Crystal & Space group & Case & observed & Functional & Result \\
\hline
rhombohedral YScCl6 (yttrium scandium chloride) & No. 146 & - & - & G0W0@r2SCAN & calculated difference between the direct and fundamental G0W0 band gaps without excitonic effects 0.22 eV \\
cubic intermetallic ThMnNi4 & No. 216 & double counting: fixed, kelvin: 600 & - & PBEsol+DMFT at 600 K with a fixed double counting, paramagnetic & DMFT bandgap Eg in the PM phase 0.0 eV; largest long-time local moment (z component, paramagnetic DMFT) 3.8 μB; largest equal-time local moment along one axis in DMFT 3.88 μB \\
CdTiO3 & Pna21 & - & - & Boltzmann equation in r2SCAN & ratio of coherence conductivity κc to total lattice thermal conductivity κL at 300 K (BTE with the r2SCAN functional) 31 %; orientationally averaged κ_lat at 300 K from r2SCAN 3.3 W/mK; anisotropy factor κ_lat(max)/κ_lat(min) at T = 300 K from the BTE with the r2SCAN meta-GGA 1.29; smallest principal value of the lattice thermal conductivity tensor at 300 K from the Boltzmann transport equation with r²SCAN 2.85 W/mK; mean relative phonon linewidth at 300 K (BTE, r2SCAN) 4.9 % \\
trigonal LuAgSe2 (lutetium silver selenide) & No. 164 & - & - & r2SCAN+rVV10, harmonic & frequency of the lowest-lying optic mode at the Brillouin-zone centre (r²SCAN, imaginary taken as negative) 46 cm⁻¹; r2SCAN maximum zone-center phonon frequency without the nonanalytic correction 178 cm⁻¹; ω_min at cell-doubling q-points (r2SCAN, negative if imaginary) 25 cm⁻¹; largest imaginary phonon frequency (r2SCAN, given as negative, 0 if none) 0 cm⁻¹; r²SCAN maximum phonon frequency ω_max 206 cm⁻¹; mean vibrational frequency from the r²SCAN functional 111 cm⁻¹ \\
tetragonal intermetallic FeNiPt2 & No. 123 & - & - & DFT (r2SCAN) & atomic volume 13.5 A^3/atom \\
cubic intermetallic CaMgCd4 & No. 216 & - & - & DFT (r2SCAN) & atomic volume 23.6 A^3/atom \\
tetragonal intermetallic Ni7Rh8Al & No. 111 & - & - & DFT (r2SCAN) & magnetization M 0.65 μB/atom \\
B2 RhGa & No. 221 & - & volume 13.55 Å³/atom (diffraction) & optB88-vdW & atomic volume 14.2 A^3/atom \\